Calculations on cubic VZn4Zr (space group F-43m, cubic) with r2SCAN meta-GGA yield a principal EFG component Vzz at the Zr site of 0.00 ×10²¹ V/m², a principal EFG component Vzz at the V site of 0.00 ×10²¹ V/m², a principal EFG component Vzz at the Zn site of 0.93 ×10²¹ V/m², a Zn quadrupolar asymmetry parameter ηQ of 0.00, a magnitude of CQ(Zn) of 2.75 MHz and a highest Zn NQR frequency of 0.824 MHz.
Calculations on a La2Zr2O7(110)/BaMg2P2(0001) stack with r²SCAN+rVV10 with HSE06 band edges yield a valence band offset ΔEv (positive if lower in the substrate) of -3.06 eV and a conduction band offset ΔEc (positive if lower in the substrate) of 0.73 eV.
With r²SCAN+rVV10 with HSE06 band edges, we obtain for a native P interstitial in rhombohedral BeK4P2 (space group R-3m, rhombohedral) (Δμ at the growth limit of lowest defect ΔHf) (remark: further charges may be stable) an energy of formation for net charge 0 with the electron chemical potential at the VBM of 0.79 eV and an energy of formation for net charge -1 with the electron chemical potential at the VBM of 2.75 eV.
With r²SCAN shifted to the HSE06 gap, we obtain for tetragonal O8TlV2Y (space group I-4m2, tetragonal) an absorption threshold for vertical transitions at α = 1 μm⁻¹ of 3.43 eV, a theoretical absorption onset relative to the band gap of 0.30 eV, an absorption threshold for vertical transitions at α = 10 μm⁻¹ of 3.91 eV, a direct-transition absorption coefficient α(589 nm) of 0.00 per μm and an ideal solar conversion efficiency of a 0.5 micron thick PV cell without phonon-assisted absorption of 1.5 %.
Calculations on cubic BNi6Sn2 (space group Fm-3m, cubic) with r2SCAN meta-GGA (remark: metallic, and in good metals electrons carry most of the heat) yield a PBEsol Wiedemann-Franz electronic thermal conductivity κel at 300 K of 46 W m-1 K-1, a bulk modulus divided by modulus of rigidity of 3.49, a P-wave velocity VP of 5.24 km s⁻¹, a shear sound velocity of 2.38 km s⁻¹, an average speed of sound of 2.69 km s⁻¹, a TD of 350 K and a glass limit of κ_lat of 1.1 W m-1 K-1.
Calculations on trigonal MoNbS3Se (space group P3m1, trigonal) (uniaxial strain ε = +0.75% along [11-20]) with SCAN+rVV10 yield a volume of 19.4 Å^3/atom.
Calculations on cubic AlH6K2Na (space group Fm-3m, cubic) (at T = 300 K) with r2SCAN meta-GGA yield a lattice thermal conductivity κL of 4.9 W m-1 K-1, a lattice thermal conductivity without isotope scattering of 4.9 W m-1 K-1, a phonon thermal conductivity κph in grains of size 100 nm of 3.7 W m-1 K-1, a phonon thermal diffusivity Dph of 2.8 mm²/s, an isochoric heat capacity per unit volume of 1.77 MJ/(m³ K) and a heat-capacity-weighted phonon–phonon linewidth in per cent of frequency of 3.0.
Experimentally, AgTi (P4/mmm) has a volume of 17.17 Å³/atom (diffraction). With DFT-LDA, we obtain for tetragonal AgTi (space group P4/mmm, tetragonal) a volume of 15.7 Å^3/atom.
Calculations on CoAl(110) on V-terminated VB2(0001) with r²SCAN+rVV10 yield an interfacial work of separation of 4.93 J/m², a work of adhesion (limited to the metal's work of cohesion) of 4.93 J/m² and an interfacial separation of 2.12 angstrom.
With r²SCAN+U, we obtain for Ce3AmZr4O14 (space group R-3m) an electron DOS effective mass of 6.0 m_e, an effective conduction band density of states (300 K) of 3.7e+20 cm⁻³, a ΔE to next CB (same spin) of 1.34 eV, a ΔE from CBM to opposite-spin CBM of 1.46 eV, a m*_DOS,h of 20 m_e and a Nv at 300 K of 2.3e+21 cm⁻³.
Calculations on orthorhombic Cr2MoNb2Ta (space group Cmmm, orthorhombic) (-2.4% (010) biaxial strain) with HSE06 hybrid DFT yield a volume of 14.8 Å^3/atom.
With HSE06 hybrid DFT, we obtain for a Zn-on-Mg antisite in tetragonal ordered Mg0.5Hg0.25Zn0.25S (space group I-42m, tetragonal) a charge-state transition level (0/2+) referenced to the VBM of 0.20 eV and a charge-state transition level (0/2+) under the CBM of 2.58 eV.
With r2SCAN meta-GGA, we obtain for orthorhombic CoFe5Pt4 (space group Pmmm, orthorhombic) an average partial charge on iron by Bader partitioning of 0.68 e, an average partial charge on cobalt by Bader partitioning of -0.02 e and an average partial charge on platinum by Bader partitioning of -0.85 e.
Calculations on Ca2Pt2Si (space group C2/c) with r2SCAN meta-GGA yield a volume of 20.6 Å^3/atom.
With r²SCAN+U, we obtain for orthorhombic MoO3Sr (space group Ibam, orthorhombic) a per-atom electron population of the occupied Mo(4d) states of 3.8 and a per-atom electron population of the occupied O(2p) states of 5.1.
Calculations on trigonal Bi4In2S9 (space group P-3c1, trigonal) with r²SCAN+rVV10 yield a bulk modulus divided by modulus of rigidity of 3.50, a P-wave velocity VP of 4.14 km s⁻¹, a shear sound velocity of 1.88 km s⁻¹, an average speed of sound of 2.12 km s⁻¹, a TD of 215 K and a glass limit of κ_lat of 0.51 W m-1 K-1.